Computed values

* amorphous B58Si23N19 at 2.611 g/cm³: r²SCAN+rVV10 (remark: a learned potential made the glass) vibrational entropy at 300 K 1.200 k_B per atom, zero-point vibrational energy (ZPVE) 111 meV per atom
* Mn₂AlC (R3m, No. 160): DFT (r2SCAN) E above hull 24 meV per atom, cohesive energy E_c 4.60 eV per atom, density of states at the Fermi level 0.35 per eV per atom, unenhanced Sommerfeld coefficient γ 3.32 mJ/(mol K²), D_calc 5.49 g/cc
* CaNi₄Sb₁₂ (Im3̄, No. 204): DFT (r2SCAN) E above hull 59 meV per atom, cohesive energy E_c 3.22 eV per atom, density of states at the Fermi level 0.65 per eV per atom, unenhanced Sommerfeld coefficient γ 26.0 mJ/(mol K²), D_calc 7.25 g/cc, formation energy with SOC -0.203 eV per atom
* LiFeSe₄O₁₀ (Pnc2, No. 30): r²SCAN+U vibrational entropy at 50 K 27 J/(mol K), vibrational entropy at 100 K 93 J/(mol K), vibrational entropy at 200 K 229 J/(mol K), vibrational entropy at 298 K 339 J/(mol K), vibrational entropy at 600 K 579 J/(mol K), vibrational entropy at 1000 K 773 J/(mol K)
* YBiS (P4/nmm, No. 129): r²SCAN+rVV10 E above hull 122 meV per atom, cohesive energy E_c 4.80 eV per atom, density of states at the Fermi level 0.30 per eV per atom, unenhanced Sommerfeld coefficient γ 2.10 mJ/(mol K²), D_calc 6.36 g/cc, formation energy with SOC -1.475 eV per atom
* Cd(CH₄N₂S)₂(SCN)₂·2H₂O (P1̄, No. 2): r²SCAN+rVV10 heat capacity at constant volume (50 K) 102 J/(mol K), heat capacity at constant volume (100 K) 197 J/(mol K), heat capacity at constant volume (200 K) 304 J/(mol K), heat capacity at constant volume (298 K) 380 J/(mol K), heat capacity at constant volume (600 K) 505 J/(mol K), heat capacity at constant volume (1000 K) 583 J/(mol K)
* ScAgSn (P6₃mc, No. 186): DFT (r2SCAN) E above hull 0.0 meV per atom, cohesive energy E_c 3.89 eV per atom, density of states at the Fermi level 0.17 per eV per atom, unenhanced Sommerfeld coefficient γ 1.17 mJ/(mol K²), D_calc 6.99 g/cc, formation energy with SOC -0.501 eV per atom
* LuCoC2 (Amm2): DFT (r2SCAN) electron-phonon coupling parameter λ_ep 0.32, percentage of the electron-phonon coupling constant λ from the three lowest branches 20 %, superconducting transition temperature 0.00 K, superconducting critical temperature T_c (anisotropic calculation) 0.12 K, Sommerfeld constant γ including the electron-phonon factor (1 + λ) 5.2 mJ/(K² mol of formula units), N(E_F) for both spins 0.42 per eV per atom; vs observed: Sommerfeld coefficient 5.92 mJ/(mol K²) (from 1.7 to 7.7 K, from the heat capacity, on a single crystal)
* protactinium oxytribromide (PaOBr₃) (C2/m, No. 12): r²SCAN+rVV10 heat capacity at constant volume (50 K) 56.5 J/(mol K), heat capacity at constant volume (100 K) 85.5 J/(mol K), heat capacity at constant volume (200 K) 107.0 J/(mol K), heat capacity at constant volume (298 K) 115.0 J/(mol K), heat capacity at constant volume (600 K) 122.0 J/(mol K), heat capacity at constant volume (1000 K) 123.5 J/(mol K)
* YVGe (P4/nmm), (001) surface, 7.6 Å film: PBEsol+DMFT electronic specific-heat coefficient γ 10.392 mJ/(mol K²)
* sodium azide (NaN₃) (I4/mcm, No. 140): r²SCAN, harmonic high-to-low edge ratio of the lowest-lying vibrational band gap at the r2SCAN level (1 if no gap opens) 2.24, r2SCAN zero-point vibrational energy 95.9 meV per atom, vibrational entropy S_vib at 298 K (r2SCAN) 91.2 J/(mol K); vs observed: NaN3 (R-3m): standard entropy 96.9 J/(mol K) (298.15 K)
* Sc₂FeRu₅Si₂ (P4/mbm, No. 127): DFT (r2SCAN) E above hull 19 meV per atom, cohesive energy E_c 5.94 eV per atom, density of states at the Fermi level 0.59 per eV per atom, unenhanced Sommerfeld coefficient γ 14.0 mJ/(mol K²), D_calc 8.00 g/cc